{"formula": "Pr3MnBi5 (P63/mcm, Z = 2, 193 K, diffraction)", "source": "lab-measured", "volume of the unit cell [Å³]": 511.7}
{"formula": "TbSe (NaCl type, Fm-3m, 8 atoms per cell, 298 K)", "source": "lab-measured", "volume of the unit cell [Å³]": 189.5}
{"formula": "Ru (close-packed hexagonal, P63/mmc, 2 atoms per cell)", "source": "lab-measured", "volume of the unit cell [Å³]": 27.15}
{"formula": "AlMo4S8 (R3m, hexagonal axes, 39 atoms per cell, diffraction)", "source": "lab-measured", "volume of the unit cell [Å³]": 687.6}
{"formula": "ErTlPd (P-62m, Z = 3, diffraction)", "source": "lab-measured", "volume of the unit cell [Å³]": 191.2}
{"formula": "Lu2CdSe4 (Fd-3m, 56 atoms per cell, experimental value from ICSD)", "source": "lab-measured", "volume of the unit cell [Å³]": 1527}
{"formula": "FeSeO3F (P21/c, Z = 4, 293 K, diffraction)", "source": "lab-measured", "volume of the unit cell [Å³]": 307.5}
{"formula": "HoTiGe (P4/nmm, Z = 2, powder X-ray diffraction)", "source": "lab-measured", "volume of the unit cell [Å³]": 122}
{"formula": "Li2CdSnSe4 (Pna21, 32 atoms per cell, 293 K, diffraction)", "source": "lab-measured", "volume of the unit cell [Å³]": 825.7}
{"formula": "GaBH20C6O (P-1, Z = 2, 190 K, diffraction)", "source": "lab-measured", "volume of the unit cell [Å³]": 544.4}
{"formula": "Fe2NiO4 (spinel, Fd-3m, Z = 8)", "source": "lab-measured", "volume of the unit cell [Å³]": 584.3}
{"formula": "BiCuSO (P4/nmm, Z = 2, powder XRD)", "source": "lab-measured", "volume of the unit cell [Å³]": 127.8}
{"formula": "CuIr2S4 (Fd-3m, 56 atoms per cell, single crystal, 295 K)", "source": "lab-measured", "volume of the unit cell [Å³]": 955.4}
{"formula": "Pd (fcc, Fm-3m, 4 atoms per cell)", "source": "lab-measured", "volume of the unit cell [Å³]": 59.09}
{"formula": "GdNi2B2C (I4/mmm, 12 atoms per cell, 298 K)", "source": "lab-measured", "volume of the unit cell [Å³]": 133.8}
{"formula": "CdIn2S4 (Fd-3m, 56 atoms per cell)", "source": "lab-measured", "volume of the unit cell [Å³]": 1267}